Calculated properties

C2H11N2O4P (P21/c, #14) / r2SCAN+rVV10 / E_f -0.85 eV/atom
LaMgSn2 (P4/mmm, #123) / DFT-r2SCAN / E_f -0.57 eV/atom
Ca2Ni17 (R-3m) / DFT-r2SCAN / E_f -0.04 eV/atom
Mg2Rh5GaB2 (P4/mbm, #127) / DFT-r2SCAN / E_f -0.71 eV/atom
ZrPd2Sb (P63/mmc) / r2SCAN+rVV10 / E_f -0.74 eV/atom
Ag4SnSb (P4/mmm) / PET-OMat-S (machine-learned potential) / E_f 0.04 eV/atom
Ag2SiTe3 (Cc, #9) / DFT-r2SCAN / E_f -0.10 eV/atom
CsHIF7 (P-1, #2) / DFT-PBEsol / E_f -2.00 eV/atom
Sr4Cu2WMoO12 (P4/m, #83) / r2SCAN+U / E_f -2.44 eV/atom
Ca6Si3O11(OH)2 (P-1, #2) / DFT-r2SCAN / E_f -3.05 eV/atom
cubic K2Sn2O3 / r2SCAN+rVV10 / E_f -1.64 eV/atom
Ti3CrPt12 (P4/mmm, #123) / DFT-r2SCAN / E_f -0.79 eV/atom
MoOF4 (C2/c, #15) / r2SCAN+rVV10 (remark: doubtful: two programs disagree under rVV10) / E_f -2.63 eV/atom; vs observed: MoOF4 (P21/c): formation enthalpy -1380 kJ/mol (alkaline hydrolysis calorimetry)
AlBS3 (Cmc21) / r2SCAN+rVV10 / E_f -0.83 eV/atom
Na3Sc8Zr3S16 (P63/mmc, #194) / DFT-r2SCAN / E_f -1.99 eV/atom
MnPd12Cu6 (R-3, #148) / DFT-r2SCAN / E_f -0.13 eV/atom
Li2MgIn (Fm-3m) / DFT-r2SCAN / E_f -0.27 eV/atom
C4H4N2S2 (P21/c) / r2SCAN+rVV10 / E_f -0.04 eV/atom
Nb2PtLi3 (Pmm2, #25) / vdW-DF-cx (remark: doubtful: it includes the strain energy of another functional's geometry) / E_f 0.19 eV/atom
BaGa2Al4 (Cmmm) / DFT-HSE06 (remark: doubtful: it includes the strain energy of another functional's geometry) / E_f -0.24 eV/atom
GaTaO4 (P21212, #18) / DFT-r2SCAN / E_f -2.64 eV/atom
Ge11Sn5 (P3m1) / DFT-HSE06 (remark: doubtful: it includes the strain energy of another functional's geometry) / E_f 0.10 eV/atom
Al7P2AsSb4 (R3m, #160) / mBEEF (remark: doubtful: it includes the strain energy of another functional's geometry) / E_f -0.40 eV/atom
YAuZn (P-62m, #189) / DFT-r2SCAN / E_f -0.74 eV/atom
BiAl3O6 (C2/c) / r2SCAN+rVV10 / E_f -2.81 eV/atom
Pt5Sb (Cmmm) / DFT-r2SCAN / E_f -0.10 eV/atom
MnRuP4 (P2/m, #10) / MS-PBEl (remark: doubtful: it includes the strain energy of another functional's geometry) / E_f -0.48 eV/atom
Ba4PoTe3 (Pm-3m, #221) / optPBE-vdW / E_f -1.83 eV/atom
MgZnS2 (Pna21, #33) / DFT-r2SCAN / E_f -1.31 eV/atom
NbNi6Ga (P4/mmm, #123) / MACE-MPA-0 (machine-learned potential) / E_f -0.32 eV/atom
MoTeS (R3m, #160) / r2SCAN+rVV10 / E_f -0.59 eV/atom
TaNb3B4 (Pm-3m, #221) / PET-OMat-S (machine-learned potential) / E_f -0.62 eV/atom